DFT results

C4H10CaN2O10 (C2/c); hybrid DFT (HSE06); calculated band gap 5.33 eV
AgCuS₄Tl₂ (I-42m), (001) in-plane biaxial strain of +1.2%; PET-MAD-S 1.6 (machine-learned potential); frequency of the lowest Γ-point optical mode (negative values denote imaginary frequencies) 46.30 cm-1
Ir₃Zn₇ (C2/m); DFT (r2SCAN); elastic stiffness constant C46 -7.4 GPa
Al₁₂O₁₇ (P6₃/mmc); DFT (r2SCAN); ρ 3.20 g/cc; energy above the convex hull of competing phases 128 meV atom⁻¹; cohesive energy per atom 6.26 eV/atom
Al₂N₄SnZn (I-4); DFT (r2SCAN); magnetic moment per atom 0.00 μB/atom
Ga₃Ta (I4/mmm), electrons in the conduction band; r²SCAN with spin–orbit coupling (remark: The undoped crystal's own electrons and holes change the coefficient by 10 μV/K or more up to 10²¹ per cm³ at 300 K, up to 10²¹ at 600 K and up to 10²¹ at 900 K, and the second set's often at heavier doping and lower temperature too. Those values hang on the overlap, and on giving electrons and holes the same relaxation time. HSE06 gives these bands no gap); S (600 K, doping 1e+18 cm⁻³) -24 μV/K; S (600 K, doping 1e+19 cm⁻³) -25 μV/K; S (600 K, doping 1e+20 cm⁻³) -28 μV/K; S (600 K, doping 1e+21 cm⁻³) -49 μV/K
B₃Cd₄O₁₀Y (Cm); DFT (r2SCAN); wavenumber ν̃ of the most intense IR line 1232 cm-1; integrated IR intensity (strongest peak) 3248 km/mol; total infrared intensity 13350 km/mol; highest LO frequency of the IR-active modes 1351 cm-1
amorphous Ga2O3, As on Ga's site, mean over sites; hybrid DFT (HSE06) (remark: this method failed its lab check; a learned potential made the glass); (1+/2+) charge transition level above the VBM 2.99 eV; (1+/2+) charge transition level below the CBM 0.76 eV; (0/1+) charge transition level above the VBM 1.88 eV; (0/1+) charge transition level below the CBM 1.86 eV; (0/2+) charge transition level above the VBM 2.44 eV; (0/2+) charge transition level below the CBM 1.31 eV
C₂GaMo₄Si (P-6m2); DFT (r2SCAN); 4d-projected electron count per Mo site in the occupied bands 5.2; EF-referenced center of mass of the occupied Mo 4d partial DOS -3.74 eV; 4s-projected electron count per Ga site in the occupied bands 1.1; EF-referenced center of mass of the occupied Ga 4s partial DOS -6.80 eV; 4p-projected electron count per Ga site in the occupied bands 2.1; EF-referenced center of mass of the occupied Ga 4p partial DOS -3.61 eV
Ag₂CsSbSe₄ (I222); r²SCAN+rVV10 shifted to the HSE06 gap; n∞ 2.48; ε∞ 6.13; index of refraction at 589 nm 2.81; birefringence in the long-wavelength limit 0.167; Δn at 589 nm 0.193; energy at which direct absorption first reaches 1 per micrometre 2.16 eV
At₂Gd₂Pb (P-3m1); r²SCAN+rVV10 shifted to the HSE06 gap; calculated onset energy in excess of the band gap Eg 0.50 eV; energy at which direct absorption first reaches 10 per micrometre 0.90 eV; optical absorption coefficient for vertical transitions at a wavelength of 589 nm 20 per μm; theoretical maximum power conversion efficiency of a 0.5 μm thick solar cell from direct absorption 4.7 %
Rb2KUBr6 (C2/m); r²SCAN+U shifted to the HSE06 gap; n∞ 1.69; ε∞ 2.86; index of refraction at 589 nm 1.73; birefringence in the long-wavelength limit 0.013; Δn at 589 nm 0.019; Abbe value 18
Fe₅GaNi₆ (Immm); DFT (r2SCAN); heat of formation -0.14 eV/atom
BiOSbSe₂ (Cmc2₁); r²SCAN+D3(BJ)-ATM; me* 0.37 m_0
As₃Ba₃Ca₂(10-12) (P6₃/mcm); r²SCAN+rVV10 (remark: perhaps lowered by a distortion); surface formation energy 0.68 J m-2
CuPdSe (C2/m); DFT (r2SCAN); electronic density of states at the Fermi level N(EF) 0.53 per eV per atom
ClNa₂O₂ (C2/m); DFT (r2SCAN); valence band edge splitting ΔEv between spin channels 0.54 eV; width of the fully spin-polarized energy window above the CBM 3.57 eV
AuRhTa (I4mm), (001) in-plane biaxial strain of -1.2%; DFT (r2SCAN); 589 nm reflectivity 45.97 %; index of refraction at 589 nm 4.436; imaginary refractive index (589 nm) 1.813; index of refraction at 193 nm 1.568; imaginary refractive index (193 nm) 2.291
Ba₂HfS₂Se₂ (I4/mmm), Cr_Hf; r²SCAN+rVV10 with HSE06 band edges (remark: further charges may be stable); ZPL (e⁻ capture at q = 0) 1.06 eV; structural relaxation energy after a defect of charge 0 captures an electron 0.25 eV; average phonon energy for electron capture in charge state 0 24 meV; lower bound to the Huang-Rhys S factor for electron capture at a centre in charge state 0 10.5; classical electron capture barrier for charge state 0 0.64 eV; luminescence band maximum for radiative capture of an electron by the defect with charge 0 0.81 eV
C₄H₅ON₂Br (P-1); r²SCAN+rVV10; K0 13 GPa
Nb2VFe (P4/mmm); DFT (r2SCAN); reflectance (λ = 450 nm) 57 %; reflectance (λ = 550 nm) 63 %; reflectance (λ = 633 nm) 63 %; reflectance (λ = 650 nm) 63 %
FeIr₅ (P-62m); DFT (r2SCAN); magnitude of the Fe spin magnetic moment with spin-orbit coupling 3.18 μ_B
In₂O₅V(100) (Pna2₁), terminated by O over In, O, O and InV; r²SCAN+U; surface formation energy 1.20 J m-2
O₄RuZn (P2/c), gap: HSE06; r²SCAN with the gap of HSE06, with independent particles; thickness for OD 3 at 193 nm 88 nm; Re(ñ) of the film at 193 nm 2.18; optical constant k of the film at 193 nm 1.19
Au₄InMgY₂ (P4/mmm); DFT (r2SCAN); 5p-projected electron count per In site in the occupied bands 2.5; EF-referenced center of mass of the occupied In 5p partial DOS -3.05 eV
FeIrSi (Pnma); r²SCAN with spin–orbit coupling; spin magnetization μ₀M 0.84 T
S-Se-In glass (19 at.% Se and 10 at.% In, balance S); r²SCAN+rVV10 (remark: a learned potential made the glass); harmonic phonon specific heat at 500 K 0.486 J/g·K; harmonic phonon specific heat at 600 K 0.492 J/g·K
CaYPt (Pnma); DFT (r2SCAN); Re εr at 633 nm wavelength -5.7; imaginary permittivity ε″ at 633 nm 13
Al₂AuNi (P3m1); hybrid DFT (HSE06); c13 95.84 GPa; c33 225.8 GPa; c44 47.99 GPa; Poisson's ratio from the Hill-averaged bulk and shear moduli 0.375; vL (polycrystal) 4.341 km s⁻¹; polycrystalline transverse sound velocity 1.942 km s⁻¹
MnFe2Al3 (Pmmm), double counting: fixed, bands: r2scan, kelvin: 600; r²SCAN+DMFT at 600 K with a fixed double counting; smaller of the magnetic-ion shares of the valence and conduction band edge states in DMFT, taken as 0 when no gap exists or a wide band sets it 0.00 %
Ga₃LaO₇Sr (Cmm2), electrons in the conduction band; r²SCAN with spin–orbit coupling; peak τ-scaled power factor σS²/τ at 300 K 2.6 ×10¹⁰ W/(m K² s); peak τ-scaled power factor σS²/τ at 600 K 7.1 ×10¹⁰ W/(m K² s); peak τ-scaled power factor σS²/τ at 900 K 13 ×10¹⁰ W/(m K² s)
cubic spinel germanium(IV) nitride; r²SCAN, Reuss's bound at 300 K; K0 238 GPa; vs experimental value: bulk modulus 295 GPa (powder, high-pressure equation of state)